Calculated properties

## sodium calcium uranium chloride NaCaUCl₆ (#163)
r²SCAN+U results
site moments (U): 2.72 μB

## cesium cadmium manganese iodide CsCd₂MnI₈ (#2)
r²SCAN+U+rVV10 results
site moments (Mn): 4.31 μB

## Y-Mn-Al compound Y₂MnAl₃ (#166)
r²SCAN results
site moments (Y): -0.03 μB
site moments (Mn): 3.73 μB
site moments (Al): -0.05 μB

## rhombohedral chromium tribromide
r²SCAN+U+rVV10 results
site moments (Cr): 2.91 μB
site moments (Br): -0.06 μB
expt.: ordered moment = 2.74 μB (for Cr, extrapolated to 0 K, by neutron diffraction, on a powder)

## Pb2GdSbO6 (C2/m)
r²SCAN results
site moments (Gd): 6.84 μB

## PuP₂O₇ (#205)
r²SCAN results
site moments (Pu): 3.54 μB

## Nb-Ni-Ru compound Nb₆NiRu (#200)
r²SCAN results
site moments (Ni): 0.17 μB

## sodium calcium copper fluoride Na₂CaCuF₆ (#14)
r²SCAN+U results
site moments (Cu): 0.82 μB

## Ni4Rh5 (I4/mmm)
r²SCAN results
site moments (Ni): 0.94 μB

## Mn-Rh-Al compound MnRh₄Al₃ (#47)
r²SCAN results
site moments (Mn): 3.91 μB

## In2GaNpCl6 (R3)
r²SCAN+U results
site moments (Np): 3.69 μB

## CoCrPaO6 (P-1)
r²SCAN+U results
site moments (Cr): 0.88 μB
site moments (Pa): 0.04 μB

## potassium plutonium titanium sulfide K₂Pu₂TiS₆ (#12)
r²SCAN+rVV10 results
site moments (Pu): 4.64 μB
site moments (Ti): 0.22 μB

## vanadium manganese germanide V₅Mn₆Ge (#65)
r²SCAN results
site moments (Ge): -0.06 μB

## Rb₂NaCmF₆ (#87)
r²SCAN results
site moments (Cm): 6.34 μB

## calcium silver copper fluoride CaAg₂CuF₆ (#14)
r²SCAN results
site moments (Cu): 0.78 μB

## potassium strontium plutonium oxide K₂Sr₂PuO₆ (#12)
r²SCAN+U results
site moments (Pu): 2.15 μB

## CaCr2O4 (Fd-3m)
r²SCAN+U results
site moments (Cr): 2.50 μB
expt.: CaCr2O4 (Pnma): ordered moment = 2.88 μB (for Cr, 1.5 K, neutron powder diffraction)

## rubidium molybdenum chloride RbMoCl₆ (#15)
r²SCAN+U+rVV10 results
site moments (Mo): 0.79 μB

## Sc-V-Co compound ScVCo (#74)
r²SCAN results
site moments (Sc): 0.08 μB
site moments (V): 0.61 μB
site moments (Co): -0.41 μB

## lanthanum nickel cobalt oxide La₂NiCoO₆ (#148)
r²SCAN+U results
site moments (Ni): 1.54 μB
site moments (Co): 1.44 μB

## Ta-Fe-Pt compound TaFe₅Pt₆ (#65)
r²SCAN results
site moments (Ta): -0.40 μB

## Cu(HSO4)2 (P21/c)
r²SCAN+U results
site moments (Cu): 0.78 μB

## strontium europium sulfide Sr₂EuS₃ (#164)
r²SCAN+rVV10 results
site moments (Eu): 6.80 μB

## Nb-V-Mn compound NbV₅Mn₆ (#65)
r²SCAN results
site moments (Nb): -0.92 μB

## V-Ru-Pt compound V₆Ru₅Pt (#65)
r²SCAN results
site moments (Pt): 0.29 μB

## rubidium potassium protactinium oxide RbKPaO₄ (#107)
r²SCAN results
site moments (Pa): 0.11 μB

## V-Mn-Fe compound V₂MnFe (#123)
r²SCAN results
site moments (V): -1.86 μB
site moments (Mn): 2.96 μB
site moments (Fe): 2.63 μB

## Rb4FeS4 (P42/nmc)
r²SCAN+rVV10 results
site moments (Fe): 3.06 μB
site moments (S): 0.07 μB

## rubidium barium chromium chloride RbBaCrCl₆ (#163)
r²SCAN+U+rVV10 results
site moments (Cr): 2.75 μB

## Ta-V-Ru compound TaVRu (#129)
r²SCAN results
site moments (V): 0.36 μB
site moments (Ru): -0.04 μB

## Hf-Co-Ni compound HfCo₂Ni (#123)
r²SCAN results
site moments (Hf): -0.22 μB
site moments (Co): 1.28 μB
site moments (Ni): -0.04 μB